r²SCAN+rVV10 predicts that Ta2NiSe6 (No. 12) has a formation energy of -0.8 eV/atom. r2SCAN gives Na2YPuS4 (No. 10) an energy above hull of 2 meV/atom, a cohesive energy of 4.71 eV/atom, a density of 4.53 g/cm³ and a formation energy with spin-orbit coupling of -2.031 eV/atom. WC predicts that ZnAl4Sb4S (No. 160) has a mean electron effective mass of 0.14 m_e. r²SCAN+rVV10 predicts that (O2)PtF6 (R-3) has a spin polarisation at Fermi level of -100 %. HSE06 predicts that a hydrogen interstitial defect in KScO2 (No. 166) has a transition level above valence band (+1/-1) of 3.91 eV and a transition level below conduction band (+1/-1) of 1.46 eV. r²SCAN+D4 predicts that GeS (Cmc21) has a formation energy of -0.3 eV/atom. In experiments on GeS (orthorhombic, Pnma), the formation enthalpy is -69 kJ/mol. r²SCAN+U predicts that SrLaMo2O8 (No. 82) (T/K = 600) has a frequency below which heat is carried in 100 nm grains (50%) of 58 cm-1 and a frequency below which heat is carried in 100 nm grains (90%) of 218 cm-1. r2SCAN gives MnAu5Al (No. 123) (remark: metallic, and in good metals electrons carry most of the heat) a bulk over shear modulus of 4.49, a longitudinal sound speed of 3.42 km/s, a transverse sound speed of 1.42 km/s, a mean sound speed of 1.60 km/s, a Debye temperature of 183 K and a minimum lattice thermal conductivity of 0.51 W/(m K). PET-MAD-S 1.6 (machine-learned potential) predicts that ScHfAg4 (No. 123) has a lowest optical phonon at the zone centre (negative if imaginary) of 81.10 cm⁻¹. r²SCAN+U predicts that Mg14CrVO16 (No. 47) has an energy above hull of 46 meV/atom and a density of 3.84 g/cm³. SevenNet-0 (machine-learned potential) predicts that Na4CdAs2 (No. 166) (biaxially strained by -1.2% in the (0001) plane) has a volume of 29 Å³/atom. r²SCAN + spin-orbit coupling predicts that CrMn3 (No. 123) has a magnetic anisotropy constant of -0.11 MJ/m³, a magnetic anisotropy energy of -0.010 meV per magnetic atom and a spin magnetisation of 0.10 T. r2SCAN gives Ni16Pt16Ge6Si24BAs (P1) a density of 9.92 g/cm³ and a states at Fermi level of 0.32 per eV per atom. r²SCAN+U gives DyCrO3 (Pnma) a shear modulus of 107 GPa and a Young's modulus of 274 GPa. TM predicts that TaPt2Cu (No. 139) has a volume of 15 Å³/atom. HSE06 predicts that interstitial lanthanum in La2SiO5 (No. 14) has a transition level above valence band (+3/+2) of 4.48 eV, a transition level below conduction band (+3/+2) of 1.75 eV, a transition level above valence band (+2/+1) of 4.70 eV, a transition level below conduction band (+2/+1) of 1.54 eV, a transition level above valence band (+1/0) of 5.27 eV and a transition level below conduction band (+1/0) of 0.97 eV. LDA gives CdGa2O4 spinel a formation energy of -2.0 eV/atom. Experiment gives it a formation enthalpy of -1356 kJ/mol (298 K, Kubaschewski's thermochemical tables). r²SCAN+U gives SrCa7Mn8O23 (No. 6) a nearest neighbours (Mn–O) of 1.84 Å, a nearest neighbours (Ca–O) of 2.31 Å and a nearest neighbours (Sr–O) of 2.43 Å. PET-OMAD-S (machine-learned potential) gives ordered Ge0.8Sn0.2Se0.6Te0.4 (No. 160) a lowest optical phonon at the zone centre (negative if imaginary) of 41.36 cm⁻¹. r²SCAN + spin-orbit coupling predicts that negative charge carriers (e⁻) in Li3YBi2 (No. 164) (remark: The undoped crystal's own electrons and holes change the coefficient by 10 μV/K or more up to 10²¹ per cm³ at 300 K, up to 10²¹ at 600 K and up to 10²¹ at 900 K, and the second set's often at heavier doping and lower temperature too. Those values hang on the overlap, and on giving electrons and holes the same relaxation time. r2SCAN can close a real gap. HSE06 gives these bands no gap) has a Seebeck coefficient at 600 K (doping 1e+18 per cm³) of -25 μV/K, a Seebeck coefficient at 600 K (doping 1e+19 per cm³) of -26 μV/K, a Seebeck coefficient at 600 K (doping 1e+20 per cm³) of -39 μV/K and a Seebeck coefficient at 600 K (doping 1e+21 per cm³) of -70 μV/K. r2SCAN predicts that ordered Cd0.5Zn1.5As2O7 (No. 4) has a formation energy of -1.5 eV/atom. r2SCAN gives Na6FeH8 (No. 225) an energy above hull of 49 meV/atom, a cohesive energy of 2.19 eV/atom and a density of 1.81 g/cm³. r²SCAN+rVV10 gives CsTlPaCl6 (P-31c) a sizes of spin moments (with spin-orbit coupling, Pa) of 0.85 μB and a net spin moment (with spin-orbit coupling) of 0.93 μB per formula unit. r²SCANh predicts that LaIn3 (No. 221) has a Debye temperature of 230 K. As measured, it has a Debye temperature of 194 K (calorimetric, specific heat at 1.5-4.2 K).